Compound; Symmetry; Case; measured; Method; Remark; Result
Ag₃Ga intermetallic; Pm-3m; -; -; r2SCAN; -; "stiffness matrix element C44 40.67 GPa; Poisson's ratio (Voigt–Reuss–Hill average) 0.393; isotropic aggregate V_P 3.639 km s⁻¹; polycrystalline transverse sound velocity 1.528 km s⁻¹; Debye temperature from elastic constants 200.3 K"
CrAlF₆ (chromium aluminum fluoride); R-3; -; -; MACE-MPA-0 (machine-learned potential); -; "stiffness matrix element C44 61.61 GPa; Poisson's ratio (Voigt–Reuss–Hill average) -0.008; isotropic aggregate V_P 5.573 km s⁻¹; polycrystalline transverse sound velocity 3.956 km s⁻¹; Debye temperature from elastic constants 546.6 K"
Ge3Te; P4/mmm; -; -; MACE-MPA-0 (machine-learned potential); -; "stiffness matrix element C44 14.38 GPa; Poisson's ratio (Voigt–Reuss–Hill average) 0.275; isotropic aggregate V_P 3.903 km s⁻¹; polycrystalline transverse sound velocity 2.176 km s⁻¹; Debye temperature from elastic constants 251.8 K"
HgSe (mercury selenide); R3m; fixed CdSe cell; unstrained HgSe (F-43m): Poisson's ratio 0.361 (isotropic average of measured elastic constants), Debye temperature 151 K (from elastic constants, 10 MHz pulse-echo elastic constants); PET-MAD-S 1.6 (machine-learned potential); -; "stiffness matrix element C44 9.11 GPa; Poisson's ratio (Voigt–Reuss–Hill average) 0.403; isotropic aggregate V_P 2.930 km s⁻¹; polycrystalline transverse sound velocity 1.182 km s⁻¹; Debye temperature from elastic constants 129.9 K"
ordered InAs₀.₄Sb₀.₆; R3m; -; -; PET-OMAD-S (machine-learned potential); -; "stiffness matrix element C44 18.77 GPa; Poisson's ratio (Voigt–Reuss–Hill average) 0.299; Vickers hardness predicted by an empirical model 3.189 GPa; isotropic aggregate V_P 3.609 km s⁻¹; polycrystalline transverse sound velocity 1.934 km s⁻¹; Debye temperature from elastic constants 202.5 K"
Sr2InRh3O8; R3m; -; -; PBEsol; -; "stiffness matrix element C44 4.93 GPa; Poisson's ratio (Voigt–Reuss–Hill average) 0.413"
HfFe₄Co intermetallic; F-43m; -; -; r2SCAN; -; "stiffness matrix element C44 56.05 GPa; maximum local spin moment 2.572 Bohr magnetons; Poisson's ratio (Voigt–Reuss–Hill average) 0.358; isotropic aggregate V_P 4.973 km s⁻¹; polycrystalline transverse sound velocity 2.337 km s⁻¹; Debye temperature from elastic constants 331.8 K"
Y3LiAl3Ge2; P-62m; -; -; PET-MAD-S 1.6 (machine-learned potential); -; "stiffness matrix element C44 71.71 GPa; Poisson's ratio (Voigt–Reuss–Hill average) 0.208; isotropic aggregate V_P 5.433 km s⁻¹; polycrystalline transverse sound velocity 3.298 km s⁻¹; Debye temperature from elastic constants 399.0 K"
Nb₃Ru₄Ir intermetallic; I4/mmm; -; -; SevenNet-0 (machine-learned potential); -; "stiffness matrix element C44 22.47 GPa; Poisson's ratio (Voigt–Reuss–Hill average) 0.459; isotropic aggregate V_P 4.699 km s⁻¹; polycrystalline transverse sound velocity 1.298 km s⁻¹; Debye temperature from elastic constants 176.6 K"
CsKNa2Te2; P4mm; -; -; PET-OMAD-S+D3(BJ) (machine-learned potential); -; "stiffness matrix element C44 6.14 GPa; Poisson's ratio (Voigt–Reuss–Hill average) 0.310; isotropic aggregate V_P 2.841 km s⁻¹; polycrystalline transverse sound velocity 1.491 km s⁻¹; Debye temperature from elastic constants 152.8 K"
Ni₃AuC (nickel gold carbide); Pm-3m; -; -; SOGGA; -; "stiffness matrix element C44 49.92 GPa; maximum local spin moment 0.171 Bohr magnetons; Poisson's ratio (Voigt–Reuss–Hill average) 0.370; isotropic aggregate V_P 5.305 km s⁻¹; polycrystalline transverse sound velocity 2.411 km s⁻¹; Debye temperature from elastic constants 366.2 K"
RbCdInI₆ (rubidium cadmium indium iodide); P312; -; -; SevenNet-l3i5 (machine-learned potential); -; "stiffness matrix element C44 2.92 GPa; Poisson's ratio (Voigt–Reuss–Hill average) 0.324; isotropic aggregate V_P 1.725 km s⁻¹; polycrystalline transverse sound velocity 0.880 km s⁻¹; Debye temperature from elastic constants 80.21 K"
Rh₂In₂Sn intermetallic; P-3m1; -; -; SevenNet-l3i5 (machine-learned potential); -; "stiffness matrix element C44 25.52 GPa; Poisson's ratio (Voigt–Reuss–Hill average) 0.394; isotropic aggregate V_P 3.951 km s⁻¹; polycrystalline transverse sound velocity 1.653 km s⁻¹; Debye temperature from elastic constants 204.9 K"
In3Ga3Sb5As; P3m1; -; -; PET-OMat-S (machine-learned potential); -; "stiffness matrix element C44 20.16 GPa; Poisson's ratio (Voigt–Reuss–Hill average) 0.265; Vickers hardness predicted by an empirical model 3.349 GPa; isotropic aggregate V_P 3.607 km s⁻¹; polycrystalline transverse sound velocity 2.040 km s⁻¹; Debye temperature from elastic constants 212.5 K"
ordered Hf₀.₇₅Zr₀.₂₅Fe; P4/mmm; -; -; PET-OMat-S (machine-learned potential); -; "stiffness matrix element C44 61.48 GPa; Poisson's ratio (Voigt–Reuss–Hill average) 0.294; isotropic aggregate V_P 4.872 km s⁻¹; polycrystalline transverse sound velocity 2.633 km s⁻¹; Debye temperature from elastic constants 350.9 K"
Ir₃PdCu₂ intermetallic; P4mm; -; -; SevenNet-l3i5 (machine-learned potential); -; "stiffness matrix element C44 90.71 GPa; Poisson's ratio (Voigt–Reuss–Hill average) 0.345; isotropic aggregate V_P 4.152 km s⁻¹; polycrystalline transverse sound velocity 2.022 km s⁻¹; Debye temperature from elastic constants 280.6 K"
CaIn₂As₂ (calcium indium arsenide); R-3m; -; -; PET-OMAD-S (machine-learned potential); -; "stiffness matrix element C44 24.42 GPa; Poisson's ratio (Voigt–Reuss–Hill average) 0.257; isotropic aggregate V_P 4.046 km s⁻¹; polycrystalline transverse sound velocity 2.315 km s⁻¹; Debye temperature from elastic constants 257.5 K"
Pb₂SnSiP₄; I-4; -; -; LDA; doubtful: it relaxed to a cell whose proportions differ from the given one's by over 8%; stiffness matrix element C44 16.35 GPa
K₄Na₂PBi; P-6m2; fixed K₄Na₂AsBi cell; -; PBEsol; -; "stiffness matrix element C44 7.95 GPa; Poisson's ratio (Voigt–Reuss–Hill average) 0.248; isotropic aggregate V_P 3.114 km s⁻¹; polycrystalline transverse sound velocity 1.802 km s⁻¹; Debye temperature from elastic constants 181.7 K"
Sc₂NS; R-3m; -; -; SevenNet-l3i5 (machine-learned potential); -; "stiffness matrix element C44 88.78 GPa; Poisson's ratio (Voigt–Reuss–Hill average) 0.232; isotropic aggregate V_P 7.618 km s⁻¹; polycrystalline transverse sound velocity 4.498 km s⁻¹; Debye temperature from elastic constants 610.7 K"
Hf₂Sn₂SeS; P4mm; -; -; PET-OMAD-S (machine-learned potential); -; "stiffness matrix element C44 30.08 GPa; Poisson's ratio (Voigt–Reuss–Hill average) 0.311; isotropic aggregate V_P 4.320 km s⁻¹; polycrystalline transverse sound velocity 2.262 km s⁻¹; Debye temperature from elastic constants 275.6 K"
ordered GaTe₀.₃₇₅Se₀.₆₂₅; P3m1; -; -; MACE-MPA-0+D3(BJ) (machine-learned potential); -; "stiffness matrix element C44 12.55 GPa; Poisson's ratio (Voigt–Reuss–Hill average) 0.263"
Cs₂SrCaH₆ (cesium strontium calcium hydride); Fm-3m; -; -; PBEsol; -; "stiffness matrix element C44 15.84 GPa; Poisson's ratio (Voigt–Reuss–Hill average) 0.194; isotropic aggregate V_P 3.790 km s⁻¹; polycrystalline transverse sound velocity 2.336 km s⁻¹; Debye temperature from elastic constants 281.1 K"
Au₂Ag₃ intermetallic; R-3m; -; -; EAM (force field); -; "stiffness matrix element C44 27.39 GPa; Poisson's ratio (Voigt–Reuss–Hill average) 0.376; isotropic aggregate V_P 3.431 km s⁻¹; polycrystalline transverse sound velocity 1.530 km s⁻¹; Debye temperature from elastic constants 200.6 K"